Simulation summary

wurtzite-derived Mg2SbN3, T/K = 600; r²SCAN; a-axis κ_ph within one 100 nm crystallite: 7.6 W/mK; lattice thermal conductivity along the b axis within a single 100 nm grain: 8.3 W/mK; grain-interior phonon thermal conductivity parallel to c at 100 nm grain size: 12 W/mK
orthorhombic InScS3 (001) (#70); r²SCAN; surface energy γ: 0.47 J/m^2
ZrTaMn4 (R3m); r²SCAN; total magnetic moment per atom: 0.77 μ_B/atom
Mg3ZnO4 (R-3m); r²SCAN; calculated band gap E_g: 4.12 eV
monoclinic Al4GeO8 (#12), free carriers (electrons); HSE06+SOC; Seebeck coefficient S at room temperature and doping concentration 1e+18 cm⁻³: -382 μV/K; Seebeck coefficient S at room temperature and doping concentration 1e+19 cm⁻³: -193 μV/K; Seebeck coefficient S at room temperature and doping concentration 1e+20 cm⁻³: -58 μV/K
monoclinic Bi3Ba6As (#14); HSE; calculated band gap E_g: 0.96 eV
monoclinic CuRh6Ni (#12); r²SCAN; elastic stiffness C44: 159 GPa; elastic stiffness C55: 112 GPa; elastic stiffness C66: 159 GPa; elastic stiffness C15: -30.1 GPa; elastic stiffness C25: -3.4 GPa; elastic stiffness C35: 35.4 GPa
tetragonal Al2Ru2LaB (#123); r²SCAN; atomic volume: 16.8 Å³/atom [expt.: volume 16.73 Å³/atom (295 K, diffraction)]